According to r2SCAN+U, Cr2CuO4 (space group I41/amd) has a net magnetization μ₀M with unconstrained spin directions of 0.39 T and an E_FM − E_min (minimum over collinear and non-collinear orders) of 95 meV per magnetic atom.
According to r²SCAN, Cr3Mo3Ge2 (space group Pmm2) has a logarithmic volume derivative of the magnetic moment of 3.47 and a bulk modulus of elasticity of 164 GPa.
According to r²SCAN, LaCuNb2O7Br (space group P4/mmm) has an elastic constant C11 of 271 GPa, an elastic constant C12 of 47.9 GPa, an elastic constant C13 of 124 GPa, an elastic constant C33 of 309 GPa, an elastic constant C44 of 37.1 GPa and an elastic constant C66 of 54.1 GPa.
At the revTPSS level, VTa2N3 (space group Ima2) shows a DOS within ~0.4 eV of E_F of 0.248 states/eV per atom.
According to dielectric-dependent PBE0, amorphous Ba0.9Hf0.1O1.1 on InAlAs2 (remark: a learned potential made the glass; this method failed its lab check) has a calculated energy gap of the insulator of 4.102 eV.
At the r2SCAN+rVV10 with HSE06 band edges level, 1L-BiOBr/1L-MoS2 shows a conduction band offset ΔE_c (positive if lower in MoS2) of -0.685 eV.
At the r2SCAN+rVV10 level, InCo (space group P6/mmm) shows a DOS within ~0.2 eV of E_F of 0.521 states/eV per atom, a spin polarization ratio near the Fermi energy of -55.70 % and a maximum local spin moment of 1.726 μB.
At the r²SCAN level, AlV2Ti2 (space group I4/mmm) shows a titanium electric field gradient (V_zz) of 0.94 ×10²¹ V/m², an asymmetry parameter η of the Ti EFG tensor of 0.35, a Ti NQCC (absolute value) of 5.60 MHz, a highest pure quadrupole resonance frequency of titanium of 1.18 MHz, a vanadium electric field gradient (V_zz) of 1.82 ×10²¹ V/m² and an asymmetry parameter η of the V EFG tensor of 0.27.
According to r²SCAN, SrB5O7F3 (space group Cmc21) (T = 300 K) has a C_V of 2.09 MJ/(m³ K).
At the r²SCAN level, NiZrSi3 (space group Cmmm) shows an elastic constant C11 of 272 GPa, an elastic constant C12 of 109 GPa, an elastic constant C13 of 70.2 GPa, an elastic constant C22 of 367 GPa, an elastic constant C23 of 92.5 GPa and an elastic constant C33 of 256 GPa.
At the HSE level, AlLiSe2 (010) (space group Pna21) (16.5 Å slab) shows a calculated direct band gap of 4.018 eV. Measurements on bulk AlLiSe2 (Pna21) find a band gap of 3.6 eV (powder, optical band gap).
At the r²SCAN level, La3CoInS7 (space group P63) shows a hull distance of 29 meV per atom, a cohesive energy of 5.10 eV atom⁻¹ and a D_calc of 4.77 g/cm3.
At the r²SCAN level, PbVO6P (space group P21/c) shows an energy separation between the two highest valence bands of 0.00 eV.
At the r2SCAN+rVV10 level, trigonal La2O3(0001) with a TaIr3(100) overlayer (remark: this method failed a lab check: work of separation) shows a work of separation of 2.12 J m-2.
According to r2SCAN+rVV10, EuCsBr3 (space group Pnma) has a saturation magnetization of 0.42 T.
According to r2SCAN+rVV10, ScPS4 (011) (space group P-1) (terminated by S over S, P and Sc) has a half the trace of the surface stress tensor (tensile positive) of 0.2 N/m.